Calculated properties

When rhombohedral Y2ON in #166 is calculated with r2SCAN, the calculated VBM–CBM gap is 0.0 eV.

We ran HSE06 on monoclinic NpAc2K3S6 in #12 and found that its calculated VBM–CBM gap is 2.3 eV.

When orthorhombic BPH6 in #31 is calculated with r²SCAN+rVV10, the calculated VBM–CBM gap is 6.4 eV.

Experiment gives SnC2N2S2 (P-1) an optical gap of 3.37 eV (powder, diffuse reflectance). When triclinic SnC2N2S2 in #2 is calculated with HISS, the calculated VBM–CBM gap is 3.5 eV.

We ran revPBE+D3 on cubic sodium sulphide and found that its calculated VBM–CBM gap is 2.9 eV.

We ran HSE06 on tetragonal LiFrI2 in #129 and found that its calculated VBM–CBM gap is 4.4 eV.

We ran r2SCAN on tetragonal Ag2Pd9Fe in #123 and found that its calculated VBM–CBM gap is 0.0 eV.

When hexagonal Al3AuSc2(10-10) surface in #194 (d_slab = 13.9 Å) is calculated with r²SCAN+SOC, the calculated VBM–CBM gap is 0.0 eV.

We ran HSE06 on triclinic EuCsTe3O8 in #2 and found that its calculated VBM–CBM gap is 2.4 eV.

We ran HSE06 on trigonal GePb11 in #157 and found that its calculated VBM–CBM gap is 0.0 eV.

When cubic PbTi6Te in #200 is calculated with r²SCAN+rVV10, the calculated VBM–CBM gap is 0.0 eV.

We ran PBEsol on LiBa2AgBr6 in R3 and found that its calculated VBM–CBM gap is 2.9 eV.

We ran DD-r²SCANH on cubic SrF2 in Fm-3m (started as Pnma) (remark: doubtful: a label or description may not fit the structure that was computed) and found that its calculated VBM–CBM gap is 12.1 eV.

When cubic EuK6Br8 in #225 is calculated with r²SCAN+rVV10, the calculated VBM–CBM gap is 1.2 eV.

When monoclinic ZnAg2SiTe3S in #8 is calculated with HSE06, the calculated VBM–CBM gap is 1.0 eV.

When rhombohedral Zn4AgAu3 in #166 is calculated with HSE06, the calculated VBM–CBM gap is 0.0 eV.

We ran HSE06 on monoclinic FePSe in #14 (ε_[001] = -1.5%, uniaxial) and found that its calculated VBM–CBM gap is 1.2 eV.

We ran r²SCAN+rVV10 on rhombohedral YbSiTe3 in #148 and found that its calculated VBM–CBM gap is 0.0 eV.

We ran r2SCAN on tetragonal PtFeMn2 in #119 and found that its calculated VBM–CBM gap is 0.0 eV.

Experiment gives unstrained AgGaS2 (chalcopyrite, I-42d) a band gap of 2.75 eV. When chalcopyrite AgGaS2 in I-42d (+3.6% biaxial strain in the (100) plane, other dimensions held) is calculated with HSE06, the calculated VBM–CBM gap is 2.1 eV.

We ran BEEF-vdW on a (11-20)-cut slab of silver indium selenide (about 9 Å thick, orientation given in the ordered crystal's axes, with sulfur in place of the outermost selenium) and found that its calculated VBM–CBM gap is 0.7 eV.

We ran HSE06 on rhombohedral SmNd3Rb4Se8 in #166 (remark: 4f levels left out) and found that its calculated VBM–CBM gap is 2.6 eV.

When hexagonal Ru3ThSi2 in #193 is calculated with r2SCAN, the calculated VBM–CBM gap is 0.0 eV.

We ran r2SCAN on orthorhombic Ga3MgY in #63 and found that its calculated VBM–CBM gap is 0.0 eV.